DFT results

W3O12B2 [P1] was studied in HSE06 hybrid DFT, where its calculated min. direct gap equals 4.06 eV. CaB2S4 [I-4] was studied in r2SCAN meta-GGA, where its calculated min. direct gap equals 4.01 eV. Within r2SCAN+rVV10, Sn2CaBrCl5 [Amm2] is found to have a calculated min. direct gap of 3.12 eV. Within HSE06 hybrid DFT, MgKSb [P4/nmm] is found to have a calculated min. direct gap of 1.87 eV and a ρ of 3.21 g/cm3. KGaB2O5 [C2] was studied in HSE06 hybrid DFT, where its calculated min. direct gap equals 6.29 eV, its ρ equals 2.70 g/cm3 and its energy relative to competing phases equals 18 meV atom⁻¹. CsYW2O8 [P2/c] was studied in HSE06 hybrid DFT, where its calculated min. direct gap equals 5.36 eV, its ρ equals 5.99 g/cm3 and its energy relative to competing phases equals 14 meV atom⁻¹. Within r2SCAN+rVV10, NiSe2I2Br4 [P-1] is found to have a calculated min. direct gap of 1.04 eV. Within HSE06 hybrid DFT, ScTlCs2F6 [R3] is found to have a calculated min. direct gap of 6.87 eV. Within HSE06 hybrid DFT, elpasolite YLiCs2Cl6 is found to have a calculated min. direct gap of 6.33 eV. In the lab, it shows a band gap of 7.5 eV (estimate from optical spectroscopy). Na2CoAlO4 [C2/m] was studied in r2SCAN+U, where its calculated min. direct gap equals 3.11 eV. Within HSE06 hybrid DFT, InBi2S4Cl [C2/m] is found to have a calculated min. direct gap of 2.38 eV. Within HSEsol, KNaCdTe2 [P3m1] is found to have a calculated min. direct gap of 1.38 eV, a ρ of 4.27 g/cm3 and an energy relative to competing phases of 22 meV atom⁻¹. β-ZrNI was studied in r2SCAN+rVV10, where its calculated min. direct gap equals 2.15 eV. Within r2SCAN meta-GGA, IrPdKF7 [C2/c] is found to have a calculated min. direct gap of 0.49 eV. TlBiI4O12 [P21212] was studied in HSE06 hybrid DFT, where its calculated min. direct gap equals 3.18 eV and its calculated fundamental gap including spin–orbit effects equals 2.78 eV. UPbO4 [R-3m] was studied in HSE06 hybrid DFT, where its calculated min. direct gap equals 3.30 eV.